First-principles data

Q: What does DFT (r2SCAN) give for Nb3AsS3 (P63/m)?
A: The mean Bader charge (Nb) is 1.42 e, the mean Bader charge (As) is -1.18 e and the mean Bader charge (S) is -1.03 e.

Q: What does r2SCAN+SOC give for electrons in fluorite-type BaF2?
A: The Seebeck coefficient at 900 K (doping 1e+18 per cm³) is -588 μV/K, the Seebeck coefficient at 900 K (doping 1e+19 per cm³) is -393 μV/K, the Seebeck coefficient at 900 K (doping 1e+20 per cm³) is -220 μV/K and the Seebeck coefficient at 900 K (doping 1e+21 per cm³) is -140 μV/K.

Task: estimate the r2SCAN with HSE06 band edges result for TiC/GaN (10-10) (remark: this method failed its lab check).
Answer: electron barrier 0.77 eV and hole barrier 2.38 eV

Q: What does DFT (r2SCAN) give for Sr2MgGe2O7 melilite?
A: The percent change of axes for 1 percent of volume (a) is 0.32 and the percent change of axes for 1 percent of volume (c) is 0.36.

Q: What does PET-OMat-S (machine-learned potential) give for NbZr4TiN6 (#99) (remark: without LO-TO splitting)?
A: The highest zone-center phonon is 598 cm⁻¹.

Q: What does DFT (r2SCAN) give for Y2MgCo (#123)?
A: The magnetic moment is 0.26 μB per atom.

Q: What does r2SCAN+rVV10 give for GaAl2P3 (#160) (temperature: 300, grain: 20)?
A: The lattice thermal conductivity in its best direction at 300 K by the Boltzmann equation in r2SCAN is 60.34 W/(m K), the mean lattice thermal conductivity with one isotope of each element at 300 K by the Boltzmann equation in r2SCAN is 53.94 W/(m K), the share of the heat-carrying phonons' scattering that is by four-phonon collisions at 300 K by the Boltzmann equation in r2SCAN is 6.7 %, the free path beyond which half of the heat is carried at 300 K by the Boltzmann equation in r2SCAN is 284.4 nm, the lattice thermal conductivity along a at 300 K by the Boltzmann equation in r2SCAN is 60.34 W/(m K) and the lattice thermal conductivity along b at 300 K by the Boltzmann equation in r2SCAN is 60.34 W/(m K).

Task: estimate the DFT (r2SCAN) result for Mn3Fe2Ge3 (#193).
Answer: elastic constant (C11) 187 GPa, elastic constant (C12) 129 GPa, elastic constant (C13) 28.4 GPa, elastic constant (C33) 267 GPa and elastic constant (C44) 47.4 GPa

Q: What does DFT (r2SCAN) give for RbTlSbF5 (#63)?
A: The mean Bader charge (Rb) is 0.91 e, the mean Bader charge (Tl) is 0.89 e, the mean Bader charge (Sb) is 2.18 e and the mean Bader charge (F) is -0.80 e.

Q: What does r2SCAN+U give for Ca2NbWO6 (#14)?
A: The shear modulus is 82.8 GPa, the Young's modulus is 215 GPa, the Poisson ratio is 0.30, the density is 6.14 g/cm³, the hydrostatic bulk modulus is 175 GPa and the universal anisotropy index is 0.60.

Task: estimate the DFT (LDA) result for PtPdSi4 (#166).
Answer: density of states within about 0.2 eV of the Fermi level 0.325 states/eV per atom

Task: estimate the r2SCAN+SOC result for electrons in AgGaSeS (#24).
Answer: Seebeck coefficient at 600 K (doping 1e+18 per cm³) -340 μV/K, Seebeck coefficient at 600 K (doping 1e+19 per cm³) -160 μV/K and Seebeck coefficient at 600 K (doping 1e+20 per cm³) -51 μV/K

Task: estimate the r2SCAN+rVV10 result for NdMg2 (100) grown on KCl (100).
Answer: shortest distance across 2.87 Å and interface dipole 0.899 eV

Task: estimate the DFT (LDA) result for Cd2SiGeP3As (#1).
Answer: volume 21.8 Å³ per atom

Q: What does hybrid DFT (HSE06) give for a cadmium dopant on a silver site (Cd_{Ag}) in AgIr(SO4)2 (#12) (remark: further charges may be stable)?
A: The transition level above valence band (+1/0) is 2.42 eV and the transition level below conduction band (+1/0) is 1.21 eV.

Q: What does rVV10 give for omega-phase Ti (+2.4% shear strain between [11-20] and [1-100])?
A: The calculated band gap is 0.00 eV.
Experimentally, unstrained Ti (P63/mmc) has a band gap of 0 eV (a metal, no gap).